Calculated properties

Formula  Space group  Case  Method  Remark  Result  observed
ordered Cd₀.₅Zn₀.₅Se  R3m  -  HSE06+SOC  -  undoped a-axis Seebeck coefficient at 900 K -584 μV/K; undoped c-axis Seebeck coefficient at 900 K -795 μV/K  -
LN-type TiZnO₃  -  -  GW (G0W0 from r²SCAN)  -  calculated electronic band gap 4.88 eV  TiZnO3 (R-3): band gap 3.1 eV
Ga₄LaCa  Immm  -  r2SCAN  -  Im ε_inter at ħω = 3 eV 14; Im ε_inter at ħω = 5 eV 8.6  -
TiZr₁₄Sc  Amm2  -  r2SCAN  -  mean net atomic charge of Sc from Bader analysis 1.22 e; mean net atomic charge of Zr from Bader analysis -0.05 e; mean net atomic charge of Ti from Bader analysis -0.56 e  -
A-type Eu₂O₃  P3̄m1  151Eu Mössbauer resonance  r2SCAN  -  isomer shift at Eu nuclei (EuF₃ standard) 1.6 mm/s  -
Al₄Ga₃LiCa₂  P4̄m2  -  r2SCAN  -  V/N 19.9 A^3/atom  -
Cs2SbBr5Cl  I4mm  -  r²SCAN+rVV10  -  heat of formation -1.39 eV atom⁻¹  -
Sr₂Ge₂Se₅  P2₁/c  germanium monovacancy, Wyckoff position 4e at (0.49, 0.02, 0.69)  r²SCAN+rVV10 with HSE06 band edges  further charges may be stable  zero-phonon line for hole capture in charge state +1 1.17 eV; Franck–Condon shift for hole capture at charge +1 0.56 eV; mean phonon energy E_ph for capture of a hole by the +1 charge state 14 meV; Huang–Rhys factor S (lower bound, hole capture, q = +1) 38.7; classical activation energy for non-radiative capture of a hole by the defect with charge +1 0.16 eV; peak emission energy E_em for hole capture at charge +1 (if radiative) 0.61 eV  -
alpha′H-Ca₂SiO₄  Pnma  -  HSE06  -  ε_inf 2.88; refr. index 1.70; optical birefringence 0.006; electronic zero-frequency reflectivity R(0) 0.067; electronic polarisability 8.36 Å³ per formula unit  refractive index 1.654 (powder, at 589 nm, greatest principal value, petrographic microscope), size of the birefringence 0.012 (γ)
MgLaB₃O₇  Cmme  temp. 600 K  r2SCAN  -  lattice contribution to the thermal conductivity parallel to a 5.9 W/(m K); κ_L along b 6.4 W/(m K); phonon thermal conductivity parallel to c 4.2 W/(m K)  -
Ta3Al2C  P4132  at 300 K  r2SCAN  -  cubic anharmonic force as a percentage of the harmonic force at classical thermal displacements 11; % of heat-carrying phonon scattering from 4ph processes 2; percentage contribution of tunneling to thermal conductivity 1  -
AcB₄  P4/mbm  -  r²SCAN, from the Fermi surface  -  average plasma frequency 2.69 eV  -
AuAg₂Ba  R3̄m  -  r2SCAN  -  heat of formation -0.33 eV atom⁻¹  -
ZnNi₂HfSb₂  I4̄2d  -  HSE06  -  calculated band gap with SOC 0.00 eV  -
Ag₅Li₃F₈  R3̄m  -  HSE06  -  calculated electronic band gap 1.39 eV  -
monoclinic HfO₂  -  indium–strontium defect pair (In_Hf–Sr_Hf)  HSE06  the host may rearrange around In_Hf–Sr_Hf(+2); shallow levels aren't counted  max. stable charge state 2 e  -
TaCa₂Li₃S₆  C2/m  -  r2SCAN  -  heat of formation -1.71 eV atom⁻¹  -
Mg₂SrAs₂  P3̄m1  strontium self-interstitial, growth conditions giving the lowest defect formation energy  r²SCAN+rVV10 with HSE06 band edges  further charges may be stable  formation energy at the VBM for charge state +2 -0.28 eV; formation energy at the VBM for charge state +1 1.55 eV; formation energy at the VBM for charge state 0 3.47 eV  -
double perovskite Sr2AlTaO6  Fm-3m  -  r2SCAN  -  cell length a 7.787 angstrom  a = 7.795 Å (polycrystal)
In(101)–monolayer h-BN interface  -  -  r²SCAN+rVV10  -  unrelaxed work of separation W_sep 0.283 J/m2; interfacial separation d_int 3.654 angstrom; contact work function 3.919 eV; vacuum level with the sheet relative to that without it -0.380 eV  -
RuBiSe  P2₁/c  negative charge carriers (e⁻)  HSE06+SOC  -  maximum PF/τ at 300 K with a Seebeck coefficient of at least 100 μV/K in magnitude 7.3 ×10¹⁰ W/(m K² s)  -
ZnMgSi₂P₄  I4̄  temp. 300 K  r2SCAN  -  a-axis κ_ph within one 100 nm crystallite 7.1 W/(m K); κ_L along b in a single 100 nm grain 7.1 W/(m K); lattice thermal conductivity along the c axis within a single 100 nm grain 6.3 W/(m K)  -
Pu2O2BrCl  P4mm  -  r²SCAN+rVV10  -  formation energy relative to the convex hull 0.0 meV/atom; cohesive energy per atom 5.70 eV atom⁻¹; D_calc 9.23 g/cc; formation energy per atom including spin-orbit coupling -3.026 eV atom⁻¹  -
FeAg₂GeS₄  I4̄  -  r2SCAN  -  mean combined spin moment of each Fe atom and the polarization it induces 4 μ_B  -